## GaAl₂P₃ [Immm]
LDA results
remark: without LO-TO splitting
highest optical phonon frequency at Γ: 315 cm^-1

## lithium manganese orthosilicate [Pc]
r2SCAN+U results
remark: without LO-TO splitting
highest optical phonon frequency at Γ: 922 cm^-1

## LaCuOS [P4/nmm]
r2SCAN results
remark: without LO-TO splitting
highest optical phonon frequency at Γ: 469 cm^-1

## chalcopyrite copper aluminum telluride, -2.4% biaxial strain parallel to (001)
r2SCAN results
remark: without LO-TO splitting
highest optical phonon frequency at Γ: 333 cm^-1

## LiAgPb₂I₆ [R3], pressurized to 2 GPa
PBEsol results
remark: without LO-TO splitting
highest optical phonon frequency at Γ: 247 cm^-1

## Ta₂Nb₇ [C2/m]
PET-OMAD-S (machine-learned potential) results
remark: without LO-TO splitting
highest optical phonon frequency at Γ: 184 cm^-1

## Hf₅GaSn₃ [P6₃/mcm]
r2SCAN results
remark: without LO-TO splitting
highest optical phonon frequency at Γ: 229 cm^-1

## CuBe4O5 [P-4m2]
r2SCAN+U results
remark: without LO-TO splitting
highest optical phonon frequency at Γ: 1078 cm^-1

## Tb(SeO3)Cl [Pnma]
r2SCAN results
remark: without LO-TO splitting
highest optical phonon frequency at Γ: 876 cm^-1

## PtSSe [C2/m], +2.4% equibiaxial strain in (100), other strain components zero
r2SCAN+D3(BJ) results
remark: without LO-TO splitting
highest optical phonon frequency at Γ: 327 cm^-1

## PS₂ [C2/m]
rVV10 results
remark: without LO-TO splitting
highest optical phonon frequency at Γ: 484 cm^-1

## dipotassium magnesium dicarbonate [R-3m]
r2SCAN results
remark: without LO-TO splitting
highest optical phonon frequency at Γ: 1443 cm^-1

## WSn2 [Fddd]
SevenNet-0 (machine-learned potential) results
remark: without LO-TO splitting
highest optical phonon frequency at Γ: 193 cm^-1

## MgCd₂Zn₂S₅ [Imm2], +0.5% biaxial strain parallel to (001)
PET-OMat-S (machine-learned potential) results
remark: without LO-TO splitting
highest optical phonon frequency at Γ: 369 cm^-1

## K3NbS4 [I-43m]
PET-OMAD-S (machine-learned potential) results
remark: without LO-TO splitting
highest optical phonon frequency at Γ: 411 cm^-1

## KTlGe₂Br₆ [R3]
MACE-MPA-0 (machine-learned potential) results
remark: without LO-TO splitting
highest optical phonon frequency at Γ: 203 cm^-1

## MgAg₂SiSe₄ [I-42m], -1.5% uniaxial deformation along [001]
HSE06 results
remark: without LO-TO splitting
highest optical phonon frequency at Γ: 419 cm^-1

## KScSSe [R3m]
MACE-MPA-0 (machine-learned potential) results
remark: without LO-TO splitting
highest optical phonon frequency at Γ: 292 cm^-1

## W3MoTe8 [P-6m2]
rVV10 results
remark: without LO-TO splitting
highest optical phonon frequency at Γ: 272 cm^-1

## In₃AlSb₂As₂ [R3m], +2.4% biaxial strain parallel to (0001)
r2SCAN results
remark: without LO-TO splitting
highest optical phonon frequency at Γ: 344 cm^-1

## arsenopyrite-type RhP2 [P21/c]
r2SCAN results
remark: without LO-TO splitting
highest optical phonon frequency at Γ: 489 cm^-1

## Al₃P₂As [Pmn2₁]
LDA results
remark: without LO-TO splitting
highest optical phonon frequency at Γ: 454 cm^-1

## Lu₄PAsBiSb [P2/m], at the lattice parameters of Sc₄PAsBiSb
PBEsol results
remark: without LO-TO splitting
highest optical phonon frequency at Γ: 316 cm^-1

## L12 TiPt₃, -1% uniaxial deformation along [111]
PET-OMat-S (machine-learned potential) results
remark: without LO-TO splitting
highest optical phonon frequency at Γ: 173 cm^-1

## Zn5STe4 [I-4]
SevenNet-0 (machine-learned potential) results
remark: without LO-TO splitting
highest optical phonon frequency at Γ: 225 cm^-1

## TiCu₂Al₄ [R3m]
EAM (force field) results
remark: without LO-TO splitting
highest optical phonon frequency at Γ: 289 cm^-1

## Cd₂CrAl₃O₈ [R-3m]
PET-OMat-S (machine-learned potential) results
remark: without LO-TO splitting
highest optical phonon frequency at Γ: 724 cm^-1

## ordered CdS₀.₈Se₀.₂ [R3m]
HSE06 results
remark: without LO-TO splitting
highest optical phonon frequency at Γ: 294 cm^-1

## Co₇Ag [Fm-3m], at the lattice parameters of Co₇Cu
r2SCAN results
remark: without LO-TO splitting
highest optical phonon frequency at Γ: 349 cm^-1

## alpha-lithium iridate [C2/m]
MS2 results
remark: without LO-TO splitting
highest optical phonon frequency at Γ: 627 cm^-1
observed: highest zone-centre phonon = 640 cm⁻¹ (powder, micro-Raman)

## Ta₄VCr₅ [P4/mmm]
PBEsol results
remark: without LO-TO splitting
highest optical phonon frequency at Γ: 318 cm^-1

## Bi2O2Se [C2/c]
r2SCAN+rVV10 results
remark: without LO-TO splitting
highest optical phonon frequency at Γ: 489 cm^-1